Q: What does r²SCAN give for a (100)-oriented ErSF surface (space group P4/nmm) (ErSF-terminated, with ErSF beneath) (remark: 4f levels left out)?
A: The mean of the two principal surface stresses (tension positive) is 0.9 N/m.

Q: What does r²SCAN give for MoNi₉Ge₂ (space group P4/mmm)?
A: The density of electronic states at εF is 0.79 per eV per atom.

Q: What does r2SCAN with HSE06 band edges give for F at the O position in Li₂TaNbO₆ (space group R3) (at (0.05, 0.34, 0.78) on the 9b Wyckoff position) (remark: further charges may be stable)?
A: The ZPL energy for hole capture by the 0 charge state is 4.32 eV, the Franck-Condon shift dFC for capture of a hole by a center of charge 0 is 0.75 eV, the mean energy of the phonons coupled to hole capture by a centre of charge 0 is 93 meV, the Huang–Rhys factor (lower bound) for hole capture in the 0 charge state is 8.1, the classical barrier for nonradiative hole capture in charge state 0 is 4.28 eV and the emission peak energy for radiative hole capture in charge state 0 is 3.58 eV.

Task: estimate the HSE06+D3 result for BiSeBr (space group P6₃mc) (ε_biax = +1.5% in the (0001) plane).
Answer: calculated minimum direct band gap 2.004 eV, E_strained − E_unstrained 2.913 meV atom⁻¹ and mean in-plane stress (negative in compression) 0.954 GPa
Measurements on BiSeBr (Pnma) find a smallest direct gap of 1.54 eV (film, room-temperature photoluminescence peak).

Task: estimate the r²SCAN result for TiTa₃Nb₂ (space group Cmmm).
Answer: electronic density of states N(EF) with SO coupling 1.35 per eV per atom and cohesive energy per atom with spin-orbit coupling (SOC) 6.62 eV/atom

Q: What does r2SCAN+rVV10 give for the 121Sb Mössbauer effect in Cs₂SnSb₂S₆ (space group P-3)?
A: The isomer shift (IS) at the Sb site relative to InSb is -2.99 mm/s, the Mössbauer quadrupole coupling of antimony is 12.72 mm/s, the electric field gradient Vzz at Sb is -29.0 ×10²¹ V/m² and the antimony electric field gradient (EFG) asymmetry parameter is 0.00.

Task: estimate the r²SCAN result for MgHfAu4 (space group C2/m).
Answer: spectral reflectance R(λ) at 450 nm 45 %, spectral reflectance R(λ) at 550 nm 49 %, spectral reflectance R(λ) at 633 nm 50 % and spectral reflectance R(λ) at 650 nm 49 %

Task: estimate the r²SCAN result for La2Ni3PtP4 (space group P-4m2).
Answer: volume per atom 16.1 A^3/atom

Task: estimate the r2SCAN+rVV10 result for FrScPo₂ (space group P6₃/mmc).
Answer: electric field gradient Vzz at Fr -30.3 ×10²¹ V/m², francium electric field gradient (EFG) asymmetry parameter 0.00, electric field gradient Vzz at Sc -0.061 ×10²¹ V/m², scandium electric field gradient (EFG) asymmetry parameter 0.00, abs(CQ) for Sc 0.324 MHz and maximum scandium nuclear quadrupole resonance (NQR) frequency 0.069 MHz

Q: What does HSE06 give for TiMo3S2Te6 (space group P3m1)?
A: The calculated band-gap energy is 0.00 eV.

Q: What does r²SCAN give for YScCuAl (space group F-43m)?
A: The G is 35.5 GPa, the modulus of elasticity is 92.3 GPa, the Poisson's ratio is 0.30, the mass density is 4.53 g cm⁻³, the modulus of hydrostatic compression is 77.4 GPa and the universal elastic anisotropy index is 0.51.

Q: What does r2SCAN+rVV10 give for the (001) surface of TaOI2Cl (space group C2/m)?
A: The surface formation energy is 0.14 J/m².

Q: What does r²SCAN give for Zr₈C₂N₃ (space group C2/m)?
A: The volume per atom is 15.3 A^3/atom.

Task: estimate the HSE06+SOC result for holes in Mo2Te3Se (space group P3m1).
Answer: S at carrier concentration 1e+18 cm⁻³ and T = 600 K 644 μV/K, S at carrier concentration 1e+19 cm⁻³ and T = 600 K 447 μV/K, S at carrier concentration 1e+20 cm⁻³ and T = 600 K 250 μV/K and S at carrier concentration 1e+21 cm⁻³ and T = 600 K 77 μV/K

Task: estimate the r2SCAN+rVV10 result for Ac₂ONBr (space group I-4m2).
Answer: me* in the ab plane 0.30 m_e and effective electron mass in the c direction 3.7 m_e

Task: estimate the r²SCAN result for the (100) surface of SrCaZnIn (space group F-43m) (ending in half a plane of SrCa over ZnIn).
Answer: mean of the two principal surface stresses (tension positive) 1.2 N/m

Q: What does rMS-RPBEl give for RbK2YI6 (space group R-3)?
A: The formation energy from the elements is -1.55 eV/atom.

Task: estimate the LDA+U result for LaHI₂ (space group R3m) (remark: doubtful).
Answer: electron effective mass m* 1.69 m_e

Task: estimate the r²SCAN result for ordered Ta₂W₀.₅Mo₂.₅ (space group P4/mmm).
Answer: L* 77, CIE 1976 a* coordinate 3, CIELAB b* (+ yellow, − blue) 1 and C* 3

Q: What does r2SCAN+SOC give for a (010)-oriented Ba₂CaF₆ surface (space group Immm) (5.9 Å thick film)?
A: The surface EA is 1.90 eV.

Q: What does r²SCAN give for Cu₂PdO₄ (space group P-1)?
A: The compression modulus is 161 GPa.

Task: estimate the r2SCAN+rVV10 shifted to the HSE06 gap result for Rb2NbSBr5 (space group I4mm).
Answer: calculated absorption threshold measured from the band-gap energy 0.50 eV, direct absorption onset at α = 10 μm⁻¹ 3.14 eV, α_dir(589 nm) 0.00 per μm and photovoltaic efficiency limit of a 0.5 μm film from direct optical transitions 8.6 %

Task: estimate the r²SCAN result for LaNiC₂ (space group Amm2).
Answer: energy below which phonons contribute half of the electrical resistivity at 77 K 13 meV

Q: What does r2SCAN with HSE06 band edges give for Mo₃Si/ZnSe(110) (remark: this method failed a lab check: a barrier's change between two contacts on one III–V crystal; this method failed a lab check: a barrier's change between two nitrides or other such compounds on Si or Ge)?
A: The n-type Schottky barrier height is 1.08 eV and the p-type Schottky barrier height is 1.21 eV.

Task: estimate the r²SCAN result for Fe20Ge3B6 (space group Fm-3m).
Answer: mass density 7.53 g cm⁻³, formation energy with respect to competing phases 80 meV atom⁻¹, atomisation energy per atom 5.00 eV/atom and D(EF) 0.55 per eV per atom

Q: What does r2SCAN+rVV10 give for In₂TeS₂ (space group I4₁md) (temp. 600 K)?
A: The 50% quantile of the κL-weighted phonon frequency distribution for a 100 nm grain size is 28 1/cm and the 90% quantile of the κL-weighted phonon frequency distribution for a 100 nm grain size is 128 1/cm.

Q: What does r2SCAN+rVV10 give for NbMoSeTe₃ (space group P3m1) (ε_biax = +1.5% in the (0001) plane)?
A: The spin polarization P close to the Fermi level is -55.78 %, the max. atomic spin moment ms is 0.598 μB, the E_strained − E_unstrained is 5.428 meV atom⁻¹ and the mean in-plane stress (negative in compression) is 2.204 GPa.

Q: What does r2SCAN+U give for Ca₂NiF₆ (space group P4₂/mnm)?
A: The net magnetization is 0.18 T.

Task: estimate the r²SCAN result for Sr₂CuSn₃ (space group Fmmm).
Answer: volume per atom 29.7 A^3/atom

Q: What does HSE06 give for chalcopyrite CuGaS2 (space group I-42d) (-1% uniaxial strain along [110])?
A: The lattice parameter a is 5.332 Å, the c is 10.57 Å, the mass density is 4.362 g cm⁻³, the average nearest-neighbour interatomic distance is 2.293 Å, the minimum first-shell distance around S is 2.286 Å and the distance from S to its farthest first-shell neighbor is 2.319 Å.
In experiments on unstrained CuGaS2 (chalcopyrite, I-42d), the density is 4.29 g/cm³. In experiments on unstrained CuGaS2 (tetragonal, I-42d), a = 5.36, c = 10.49 Å.

Q: What does PET-OMat-S (machine-learned potential) give for Ru₂PtAl₃ (space group P4/mmm)?
A: The frequency of the lowest Γ-point optical mode (negative values denote imaginary frequencies) is 85.22 1/cm.

Q: What does r²SCAN give for a neutral Zn vacancy defect in CaMgZnF₆ (space group P-31c) (Zn-rich)?
A: The unrelaxed defect formation energy is 10.33 eV.